When hexagonal BiTeCl (bismuth tellurochloride) (#186) is calculated with HSE06, the computed minimum vertical gap between the valence and conduction bands is 1.87 eV. Experimentally, it has a band gap of 0.7 eV (polar hexagonal layered, optical spectroscopy).